First-principles data

HSE06 hybrid DFT run on BaPO3F (barium monofluorophosphate) (#14) finished: ε∞ = 2.54, index of refraction (n) = 1.59, birefringence δ = 0.013, normal-incidence reflectance below the band gap = 0.052, high-frequency polarizability α∞ = 7.30 Å³ per formula unit
r2SCAN meta-GGA run on Ca3(AsO4)2 (tricalcium arsenate) (#166) (remark: has imaginary modes) finished: ε∞ = 3.23, index of refraction (n) = 1.80, birefringence δ = 0.022, normal-incidence reflectance below the band gap = 0.081, high-frequency polarizability α∞ = 16.6 Å³ per formula unit, maximum polar LO phonon wavenumber = 979 1/cm
r2SCAN meta-GGA run on BaTiOF4 (Pbcm) finished: ε∞ = 3.01, ionic part of the relative permittivity = 12.6, index of refraction (n) = 1.74, birefringence δ = 0.200, normal-incidence reflectance below the band gap = 0.072, high-frequency polarizability α∞ = 9.39 Å³ per formula unit
r2SCAN meta-GGA run on alpha-eucryptite (LiAlSiO4) (#146) finished: ε∞ = 2.48, ionic part of the relative permittivity = 2.71, index of refraction (n) = 1.58, birefringence δ = 0.013, normal-incidence reflectance below the band gap = 0.050, high-frequency polarizability α∞ = 6.20 Å³ per formula unit; vs lab value: refractive index 1.572 (for visible light polarised in the basal plane); LiAlSiO4 (eucryptite): size of the birefringence 0.014 (at 589 nm)
HSE06 hybrid DFT run on ZnSnAs2 (zinc tin arsenide) (#115) finished: ε∞ = 12.5, index of refraction (n) = 3.53, birefringence δ = 0.041, normal-incidence reflectance below the band gap = 0.312, high-frequency polarizability α∞ = 18.9 Å³ per formula unit; vs lab value: ZnSnAs2 (I-42d): electronic permittivity 13 (in the basal plane)
r2SCAN meta-GGA run on Sr2Ta2O7 (strontium pyrotantalate) (#36) finished: ε∞ = 4.12, index of refraction (n) = 2.03, birefringence δ = 0.082, normal-incidence reflectance below the band gap = 0.116, high-frequency polarizability α∞ = 18.7 Å³ per formula unit, maximum polar LO phonon wavenumber = 879 1/cm
r2SCAN meta-GGA run on Cu3P11 (#8) finished: ε∞ = 12.5, ionic part of the relative permittivity = 0.37, index of refraction (n) = 3.53, birefringence δ = 0.088, normal-incidence reflectance below the band gap = 0.312, high-frequency polarizability α∞ = 47.7 Å³ per formula unit
r²SCAN and HSE06 run on Gd2CF2 (#164) finished: ε∞ = 5.92, ionic part of the relative permittivity = 25.4, index of refraction (n) = 2.43, birefringence δ = 0.590, normal-incidence reflectance below the band gap = 0.174, high-frequency polarizability α∞ = 11.5 Å³ per formula unit
r2SCAN meta-GGA run on La3PtGa5O14 (#150) (remark: has imaginary modes) finished: ε∞ = 4.10, index of refraction (n) = 2.02, birefringence δ = 0.051, normal-incidence reflectance below the band gap = 0.115, high-frequency polarizability α∞ = 36.9 Å³ per formula unit, maximum polar LO phonon wavenumber = 759 1/cm
r²SCAN+U and HSE06 run on MgV3O8 (#15) finished: ε∞ = 4.01, ionic part of the relative permittivity = 6.69, index of refraction (n) = 2.00, birefringence δ = 0.061, normal-incidence reflectance below the band gap = 0.111, high-frequency polarizability α∞ = 17.8 Å³ per formula unit
r²SCAN and r²SCAN+rVV10 run on CuC3N3H4Br (P-1) finished: ε∞ = 3.28, ionic part of the relative permittivity = 1.12, index of refraction (n) = 1.81, birefringence δ = 0.224, normal-incidence reflectance below the band gap = 0.083, high-frequency polarizability α∞ = 14.5 Å³ per formula unit
r2SCAN meta-GGA run on Cu2O3 (dicopper trioxide) (#43) finished: ε∞ = 14.8, ionic part of the relative permittivity = 1.37, index of refraction (n) = 3.85, birefringence δ = 0.705, normal-incidence reflectance below the band gap = 0.345, high-frequency polarizability α∞ = 9.61 Å³ per formula unit
r²SCAN and r²SCAN+rVV10 run on Ba4TeSe2S (#74) finished: ε∞ = 4.88, ionic part of the relative permittivity = 8.18, index of refraction (n) = 2.21, birefringence δ = 0.006, normal-incidence reflectance below the band gap = 0.142, high-frequency polarizability α∞ = 39.9 Å³ per formula unit
HSE06 hybrid DFT run on RbCeSe2 (#166) finished: ε∞ = 4.71, index of refraction (n) = 2.17, birefringence δ = 0.253, normal-incidence reflectance below the band gap = 0.136, high-frequency polarizability α∞ = 17.4 Å³ per formula unit
r²SCAN and HSE06 run on KPuO2(CO3) (#194) finished: ε∞ = 2.80, ionic part of the relative permittivity = 3.37, index of refraction (n) = 1.67, birefringence δ = 0.035, normal-incidence reflectance below the band gap = 0.063, high-frequency polarizability α∞ = 9.99 Å³ per formula unit
r²SCAN+U and HSE06 run on La2MgMoO6 (#2) finished: ε∞ = 4.62, ionic part of the relative permittivity = 21.2, index of refraction (n) = 2.15, birefringence δ = 0.064, normal-incidence reflectance below the band gap = 0.133, high-frequency polarizability α∞ = 16.6 Å³ per formula unit